Experimental results

Task: give the experimental result for GaBO3 (R-3c, hexagonal axes, 30 atoms per cell, 100 K, diffraction).
Answer: unit-cell volume 255.9 Å³

Q: What unit-cell volume has been measured for K3ZnNCl4O3 (Pnma, Z = 4, 293 K, diffraction)?
A: 1087 Å³.

Task: give the experimental result for C12H28BrN (I-4, 84 atoms per cell, 150 K, diffraction).
Answer: unit-cell volume 722.9 Å³

Task: give the experimental result for Ca2As (tetragonal, I4/mmm, 12 atoms per cell).
Answer: unit-cell volume 333.6 Å³

Q: What unit-cell volume has been measured for FeAsO4 (Imma, Z = 12, 293 K, diffraction)?
A: 946.3 Å³.

Q: What unit-cell volume has been measured for Cs2SiP2 (Ibam, 20 atoms per cell, published cell from J. Less-Common Met. 175)?
A: 653.2 Å³.

Task: give the experimental result for Na2BHO3 (Pnma, Z = 4, diffraction).
Answer: unit-cell volume 298.8 Å³

Q: What unit-cell volume has been measured for Lu4NiMg (F-43m, 96 atoms per cell, X-ray diffraction)?
A: 2388 Å³.